First-principles data

Formula	Symmetry	Case	Functional	Remark	Result	experimental value
Ca₂FeTeCl₄	P-3m1	double counting: following, kelvin: 600	PBEsol+DMFT at 600 K, paramagnetic	-	gap of the paramagnet by DMFT 0.0 eV; paramagnet's largest lasting local moment along one axis by DMFT 3.5 μB; largest instantaneous local moment along one axis by DMFT 3.59 μB	-
AlCrO₃	C2/m	double counting: following, kelvin: 600	PBEsol+DMFT at 600 K, paramagnetic	-	gap of the paramagnet by DMFT 2.5 eV; paramagnet's largest lasting local moment along one axis by DMFT 2.9 μB; largest instantaneous local moment along one axis by DMFT 3.08 μB	-
NaNiO2	P21/c	double counting: following, kelvin: 600	PBEsol+DMFT at 600 K, paramagnetic	-	gap of the paramagnet by DMFT 0.0 eV; paramagnet's largest lasting local moment along one axis by DMFT 1.0 μB; largest instantaneous local moment along one axis by DMFT 1.38 μB	-
Ac₂V₂O₃Te₂	I4/mmm	double counting: following, kelvin: 600	PBEsol+DMFT at 600 K, paramagnetic	-	gap of the paramagnet by DMFT 1.0 eV; paramagnet's largest lasting local moment along one axis by DMFT 2.9 μB; largest instantaneous local moment along one axis by DMFT 3.01 μB	-
MnB₂O₄	Pc	double counting: following, kelvin: 600	PBEsol+DMFT at 600 K, paramagnetic	-	gap of the paramagnet by DMFT 6.1 eV; paramagnet's largest lasting local moment along one axis by DMFT 4.9 μB; largest instantaneous local moment along one axis by DMFT 4.88 μB	-
Mn5O8	C2/m	double counting: following, kelvin: 600	PBEsol+DMFT at 600 K, paramagnetic	probably too wide	gap of the paramagnet by DMFT 2.6 eV	-
MnTi₃O₆	P1	double counting: following, kelvin: 600	PBEsol+DMFT at 600 K, paramagnetic	-	gap of the paramagnet by DMFT 0.7 eV; paramagnet's largest lasting local moment along one axis by DMFT 4.8 μB; largest instantaneous local moment along one axis by DMFT 4.83 μB	-
AgVCl₃	P6₃/mmc	double counting: following, kelvin: 600	PBEsol+DMFT at 600 K, paramagnetic	-	gap of the paramagnet by DMFT 0.6 eV; paramagnet's largest lasting local moment along one axis by DMFT 2.9 μB; largest instantaneous local moment along one axis by DMFT 3.02 μB	-
YCrO₄	I4₁/amd	double counting: following, kelvin: 600	PBEsol+DMFT at 600 K, paramagnetic	-	gap of the paramagnet by DMFT 0.0 eV; paramagnet's largest lasting local moment along one axis by DMFT 0.9 μB; largest instantaneous local moment along one axis by DMFT 1.79 μB	-
CrNbVO6	P42nm	double counting: following, kelvin: 600	PBEsol+DMFT at 600 K, paramagnetic	-	gap of the paramagnet by DMFT 0.9 eV; paramagnet's largest lasting local moment along one axis by DMFT 2.9 μB; largest instantaneous local moment along one axis by DMFT 3.07 μB	-
MnRuBr5	C2/m	double counting: following, kelvin: 600	PBEsol+DMFT at 600 K, paramagnetic	-	gap of the paramagnet by DMFT 0.2 eV; paramagnet's largest lasting local moment along one axis by DMFT 4.8 μB; largest instantaneous local moment along one axis by DMFT 4.85 μB	-
NiCoPS3	Pmn21	double counting: following, kelvin: 600	PBEsol+DMFT at 600 K, paramagnetic	-	gap of the paramagnet by DMFT 0.0 eV; mass enhancement by DMFT 1.7; electronic heat capacity coefficient γ by DMFT, per formula unit 15.2 mJ/(mol K²); paramagnet's largest lasting local moment along one axis by DMFT 0.5 μB; largest instantaneous local moment along one axis by DMFT 1.31 μB	-
Fe₅Ti₃O₁₄	Cm	double counting: following, kelvin: 600	PBEsol+DMFT at 600 K, paramagnetic	-	gap of the paramagnet by DMFT 0.5 eV; paramagnet's largest lasting local moment along one axis by DMFT 4.7 μB; largest instantaneous local moment along one axis by DMFT 4.71 μB	-
FeOCl	Pmmn	double counting: following, kelvin: 600	PBEsol+DMFT at 600 K, paramagnetic	-	gap of the paramagnet by DMFT 4.0 eV; paramagnet's largest lasting local moment along one axis by DMFT 4.7 μB; largest instantaneous local moment along one axis by DMFT 4.74 μB	FeOCl (Pmmn): band gap 1.9 eV
MgCrP₂O₇	P2	double counting: following, kelvin: 600	PBEsol+DMFT at 600 K, paramagnetic	-	gap of the paramagnet by DMFT 3.7 eV; paramagnet's largest lasting local moment along one axis by DMFT 3.9 μB; largest instantaneous local moment along one axis by DMFT 3.97 μB	-
O3-type NaCrO₂	-	double counting: following, kelvin: 600	PBEsol+DMFT at 600 K, paramagnetic	-	gap of the paramagnet by DMFT 3.0 eV; paramagnet's largest lasting local moment along one axis by DMFT 2.9 μB; largest instantaneous local moment along one axis by DMFT 3.06 μB	-
K₆TcAs₃O	P6₃mc	double counting: following, kelvin: 600	PBEsol+DMFT at 600 K, paramagnetic	-	gap of the paramagnet by DMFT 0.0 eV; paramagnet's largest lasting local moment along one axis by DMFT 1.2 μB; largest instantaneous local moment along one axis by DMFT 2.02 μB	-
Sr₂NiWO₆	P2	double counting: following, kelvin: 600	PBEsol+DMFT at 600 K, paramagnetic	-	gap of the paramagnet by DMFT 2.2 eV; paramagnet's largest lasting local moment along one axis by DMFT 1.8 μB; largest instantaneous local moment along one axis by DMFT 1.89 μB	Sr2NiWO6 (I4/m): band gap 3.17 eV (powder, diffuse reflectance)
LiLa₂RuO₆	R-3	double counting: following, kelvin: 600	PBEsol+DMFT at 600 K, paramagnetic	-	gap of the paramagnet by DMFT 1.2 eV; paramagnet's largest lasting local moment along one axis by DMFT 2.3 μB; largest instantaneous local moment along one axis by DMFT 2.64 μB	-
Cs₂CoAs₂	Amm2	double counting: following, kelvin: 600	PBEsol+DMFT at 600 K, paramagnetic	-	gap of the paramagnet by DMFT 0.0 eV; mass enhancement by DMFT 3.0; electronic heat capacity coefficient γ by DMFT, per formula unit 52.7 mJ/(mol K²); paramagnet's largest lasting local moment along one axis by DMFT 1.0 μB; largest instantaneous local moment along one axis by DMFT 1.54 μB	-
FeI2	C2/m	double counting: following, kelvin: 600	PBEsol+DMFT at 600 K, paramagnetic	-	gap of the paramagnet by DMFT 2.6 eV; paramagnet's largest lasting local moment along one axis by DMFT 3.9 μB; largest instantaneous local moment along one axis by DMFT 3.89 μB	-
Mn₂O(CO₃)	Cc	double counting: following, kelvin: 600	PBEsol+DMFT at 600 K, paramagnetic	-	gap of the paramagnet by DMFT 4.2 eV; paramagnet's largest lasting local moment along one axis by DMFT 4.9 μB; largest instantaneous local moment along one axis by DMFT 4.87 μB	-
Na₂MnO₄	Cmcm	double counting: following, kelvin: 600	PBEsol+DMFT at 600 K, paramagnetic	-	gap of the paramagnet by DMFT 0.0 eV; paramagnet's largest lasting local moment along one axis by DMFT 0.9 μB; largest instantaneous local moment along one axis by DMFT 1.91 μB	-
LiFeAs	P4/nmm	kelvin: 600	PBEsol+DMFT at 600 K, paramagnetic	-	gap of the paramagnet by DMFT 0.0 eV; paramagnet's largest lasting local moment along one axis by DMFT 2.2 μB; largest instantaneous local moment along one axis by DMFT 2.66 μB	-